In experiments on InTe (I4/mcm), the heat capacity is 50.68 J/(mol K) (298.15 K, adiabatic calorimetry) and the standard entropy is 105.7 J/(mol K) (298 K). PBEsol predicts that NaCl-type indium monotelluride (InTe) has a directionally averaged linear coefficient of thermal expansion (CTE) at 300 K of 20.67 ppm/K, a macroscopic Grüneisen parameter at 300 K of 2.153, a molar heat capacity at constant pressure and 300 K of 51.74 J/(mol K) and an entropy (298.15 K) of 99.06 J/(mol K).

r2SCAN gives Zr4SiC2Sb [P-6m2] a distance to the convex hull of 102 meV/atom, a cohesive energy of the solid of 6.51 eV per atom, a density of states at the Fermi level of 0.47 per eV per atom, a bare Sommerfeld coefficient of 8.80 mJ/(mol K²), a density of 6.55 g/cm^3 and a ΔHf (incl. SOC) of -0.858 eV per atom.

r2SCAN gives Ta₂MoFe [P4/mmm] a distance to the convex hull of 55 meV/atom, a cohesive energy of the solid of 6.64 eV per atom, a density of states at the Fermi level of 0.64 per eV per atom, a bare Sommerfeld coefficient of 6.00 mJ/(mol K²), a density of 13.75 g/cm^3 and a ΔHf (incl. SOC) of -0.100 eV per atom.

Experiment gives CrB2 (P6/mmm) a Sommerfeld coefficient of 12.99 mJ/(mol K²) (at a low temperature, from the heat capacity, on a single crystal). PBEsol+DMFT gives AlB2-type chromium diboride (CrB2) [P6/mmm] (-1.5% isotropic strain within the (0001) plane) a γ of 12.894 mJ/(mol K²).

r2SCAN+rVV10 predicts that EuBi₂ [Cmcm] has a distance to the convex hull of 0.0 meV/atom, a cohesive energy of the solid of 3.26 eV per atom, a density of states at the Fermi level of 0.48 per eV per atom, a bare Sommerfeld coefficient of 3.39 mJ/(mol K²), a density of 10.12 g/cm^3 and a ΔHf (incl. SOC) of -0.766 eV per atom.

Measurements on Ti6Sn5 (P63/mmc) find a Sommerfeld coefficient of 40 mJ/(mol K²) (at a low temperature, from the heat capacity). r2SCAN+DMFT at 600 K with a fixed double counting gives beta-Ti₆Sn₅ (double counting: fixed, bands: r2scan, kelvin: 600) a smaller of the magnetic-ion shares of the valence and conduction band edge states in DMFT, taken as 0 when no gap exists or a wide band sets it of 0.00 % and an electronic heat capacity coefficient by DMFT of 32 mJ/(mol K²).

PBEsol+DMFT predicts that FeAuSb₄(010) surface [P2₁/c] (thickness t = 6.4 Å) has a γ of 18.264 mJ/(mol K²).

a learned potential, harmonic, on a structure that the potential relaxed and DFT didn't gives NaSrAsO₄ [P31c] an ω_upper/ω_lower of the lowest phonon gap (MLIP, 1 if none) of 1.17, a MLIP zero-point energy E_ZPE of 65.7 meV/atom and a S_vib (298 K, MLIP) of 163.1 J/(mol K).